The first ionization potential of beryllium (Be) is 900 kJ/mol.

The first ionization potential of carbon (C) is 1086 kJ/mol.

Yttrium (Y)'s first ionization potential is 600 kJ/mol.

Cesium (Cs) has a first ionization potential of 376 kJ/mol.

What is the first ionization potential of europium (Eu)? It is 547 kJ/mol.

The first ionization potential of the silicon (Si) atom is 787 kJ/mol.

For chromium (Cr), the first ionization potential is 653 kJ/mol.

For radon (Rn), the first ionization potential is 1037 kJ/mol.

Technetium (Tc)'s first ionization potential is 687 kJ/mol.

What is the first ionization potential of fluorine (F)? It is 1681 kJ/mol.